At the r2SCAN level, garnet-type Cd3Ga2Ge3O12 shows a calculated least direct gap of 2.68 eV.
At the r²SCAN+rVV10 with HSE06 band edges level, PbFI/HfSe2 bilayer shows an electron barrier from the lower sheet into the upper of 0.527 eV.
According to SevenNet-0 (machine-learned potential), KAgHgS2 [P1] has a volume of 28.7 Å³/atom.
According to r2SCAN, ordered AgGaSe0.5Te1.5 [C2] (remark: without LO-TO splitting) has a highest zone-center phonon frequency of 220 cm-1.
According to PBEsol, La2ZnIn [Pmm2] has a formation energy of -0.38 eV/atom.
At the r²SCAN+rVV10 level, P-3m1 Ag2F(01-11) covered by P63/mmc Ti2GaC(0001) shows a work of separation of 4.13 J/m², a shortest distance across of 2.07 Å and a contact potential of 0.12 eV.
At the r2SCAN level, zincblende cadmium telluride (biaxial ε∥ = -1%, (110) plane) (remark: without LO-TO splitting) shows a highest zone-center phonon frequency of 139 cm-1. As measured, unstrained CdTe (F-43m) has a highest zone-centre phonon of 141 cm⁻¹ (Raman scattering).
According to r2SCAN, UFe2Ni [P4/mmm] has a colour CIELAB (L*) of 80, a colour CIELAB (a*) of 1, a colour CIELAB (b*) of 4 and a colour CIELAB (C*) of 4.
At the PET-OMat-S (machine-learned potential) level, Cu3Rh2PtNi2 [Cm] (remark: without LO-TO splitting) shows a highest zone-center phonon frequency of 258 cm-1.
According to r2SCAN, Li2CmMo4PoO16 [P-4] has a sizes of spin moments (with spin-orbit coupling, Cm) of 6.28 μB.
At the r2SCAN level, ordered BaZn0.25Cd0.75Sn [Imm2] (remark: doubtful: the cell and its end members may not have kept one structure) shows an energy of mixing from BaZnSn and BaCdSn in the P63/mmc structure of 5.813 meV/atom.
According to HSE06, a Hg-site vacancy (VHg) in ordered Mg0.25Hg0.75S [P-43m] (remark: further charges may be stable) has a transition level above valence band (+4/+2) of 0.48 eV, a transition level below conduction band (+4/+2) of 0.89 eV, a transition level above valence band (+2/0) of 0.74 eV, a transition level below conduction band (+2/0) of 0.62 eV, a transition level above valence band (0/-2) of 0.90 eV and a transition level below conduction band (0/-2) of 0.47 eV.
According to r2SCAN, Cd2ScZn [F-43m] has a formation energy of -0.23 eV/atom.
At the HSE06 level, olivine-type Mg2GeSe4 shows an electronic permittivity of 5.85, a refractive index of 2.42, a birefringence of 0.182, a reflectance below the gap of 0.172 and an electronic polarisability of 24.8 Å³ per formula unit.
At the r2SCAN level, Li2Mg3Cl8 [C2/m] shows a bulk modulus of 28 GPa.
According to PBEsol, Cu2Sc4AsPSe4 [C222] (remark: doubtful) has a mean electron effective mass of 1.13 m_e.